Computed values

Ba1 Fe2 O4 (No. 36), transition: Néel; r²SCAN+U fit to orders, Monte Carlo; antiferromagnetic ordering temperature T_N by total-energy mapping 725 K; vs experiment: Néel temperature 900 K
Cl5 Rb1 Tl4 (No. 31); r²SCAN+rVV10; ρ_calc 5.65 g cm⁻³; decomposition energy (negative if stable) 42 meV per atom; crystal binding energy relative to isolated atoms 3.07 eV atom⁻¹
Al2 W1 (No. 225); hybrid DFT (HSE06); calculated band-gap energy 0.00 eV
Cu6 Ga1 Ge1 (No. 25); DFT (r2SCAN); elastic shear modulus 54 GPa; Young's modulus E 145 GPa
delafossite CuFeO2; r²SCANh; largest atom-resolved magnetic moment 3.99 Bohr magnetons; net magnetization 0.00 T; energy of the lowest non-ferromagnetic order relative to the ferromagnetic state -1 meV per magnetic atom; vs experiment: ordered moment 4.4 μB (for Fe, by neutron diffraction), saturation moment per atom 1.25 μB (delafossite, rhombohedral, powder, in a saturating field, 8 K, pulsed-field magnetization)
Li4 O4 Pt1 (No. 12); DFT (r2SCAN); net magnetic moment μ 0.00 μB/atom
Cd3HgS2Se2 (Cm), (010) surface, 10.8 Å film; DFT-PBE; surface energy per unit area 0.22 J/m^2
As4 S3 (No. 146); DFT (r2SCAN); ρ_calc 3.83 g cm⁻³; decomposition energy (negative if stable) 74 meV per atom; crystal binding energy relative to isolated atoms 2.98 eV atom⁻¹; vs experiment: As4 S3 (dimorphite, Pnma): density 3.6 g/cm³ (calculated from X-ray cell)
Bi1 Cs1 (No. 123); DFT (r2SCAN); volume per atom 40.7 Å³ per atom
SnZnS2 (P-4m2); hybrid DFT (HSE06); calculated band-gap energy 0.63 eV
K2 Mg2 O7 Si2 (No. 162); DFT (r2SCAN); ρ_calc 3.33 g cm⁻³; decomposition energy (negative if stable) 10 meV per atom; crystal binding energy relative to isolated atoms 5.46 eV atom⁻¹
MgSO4 (Cmcm), -1% biaxial strain in the (001) plane; HSE06@PBE; calculated band-gap energy 7.99 eV
F4 O1 W1 (No. 2); r²SCAN+D4; ρ_calc 5.27 g cm⁻³; decomposition energy (negative if stable) 41 meV per atom; vs experiment: F4 O1 W1 (monoclinic, C2/m): density 5.07 g/cm³
cristobalite-type BAsO4; DFT (r2SCAN); ρ_calc 3.63 g cm⁻³; decomposition energy (negative if stable) -60 meV per atom; crystal binding energy relative to isolated atoms 5.23 eV atom⁻¹; vs experiment: density 3.64 g/cm³ (tetragonal, 298 K)
Cr1 F6 Zn1 (No. 148); r²SCAN+U; volume per atom 11.9 Å³ per atom
CsRbO (P2/m); r²SCAN+rVV10; volume per atom 29.8 Å³ per atom
O3-NaRhO2 (No. 166), -4.5% biaxial strain in the (0001) plane, other dimensions held; MS2; hole eff. mass (directional harmonic avg.) 2.840 m_e
Ca1 Cl2 Hg1 O1 (No. 12); r²SCAN+rVV10; elastic shear modulus 12.8 GPa; Young's modulus E 34.5 GPa
Ga-doped (10^19.5 cm⁻³) SiGe with x_Ge = 47% and a growth temperature of 900 °C; VASP (PBEsol with hybrid band edges) (remark: in holes, at the solubility limit); common logarithm of the doping limit per cubic centimetre 20.19
MgZnSn (F-43m); DFT (LDA); lowest Γ-point phonon frequency excluding acoustic modes (imaginary reported as negative) 161.7 1/cm
Cr1 P1 Se3 (No. 43); DFT-PBE; net magnetic moment μ 0.60 μB/atom
Ca1 Fe2 O6 (No. 162); r²SCAN+U; calculated band-gap energy 1.69 eV
rock-salt SrS (Fm-3m), +1.5% biaxial strain in the (111) plane; PET-MAD-S 1.6+D3(BJ) (machine-learned potential); directionally averaged lattice thermal conductivity κ_L at room temperature 12.69 W/m·K; basal-plane (⊥ c) lattice thermal conductivity at room temperature 12.92 W/m·K; lattice thermal conductivity parallel to c (300 K) 12.23 W/m·K; mean κ_lat of the monoisotopic crystal at room temperature 12.78 W/m·K
N2 S1 Zr2 (No. 164), at 2 GPa; B3LYP; calculated smallest direct gap 3.107 eV
Ga5 H2 Si3 Sr5 (No. 160); DFT (r2SCAN); E_form -0.56 eV atom⁻¹
RbPbF3 (R3c); G0W0 with spin-orbit coupling; calculated band-gap energy 6.25 eV
H1 Si2 Ti2 Y2 (No. 139); r²SCAN+rVV10; E_form -0.77 eV atom⁻¹
Cd1 Ir2 O6 Pd1 (No. 65); DFT (r2SCAN); spectral bandwidth of optical hyperbolicity 0.10 eV; CIELAB chroma 6; L* value 59; a* (CIE 1976 L*a*b*) -3; b* color value (+ yellow, − blue) -5; minimum plasma frequency over polarization directions 0.79 eV
Cs2 O3 Pb2 (No. 199); an optimally tuned hybrid (PBE-based, with a spin-orbit correction); calculated lowest direct band gap minus fundamental band gap from the optimally tuned hybrid 0.00 eV
Li2O (Fm-3m), +2.25% shear strain between [001] and [110]; DFT-PBEsol; mean NN distance 1.964 angstrom; shortest Li–X distance (X in the first shell) 1.964 angstrom; maximum distance from Li to its first-shell neighbors 2.005 angstrom
wurtzite MgTe, +3% uniaxial strain along [1-100]; DFT-PBEsol; ε_s 8.0; vs experiment: unstrained MgTe (β, wurtzite, P63mc): static permittivity 6.1
Hf2 Sb1 Sc1 (No. 82); DFT (r2SCAN); net magnetic moment μ 0.00 μB/atom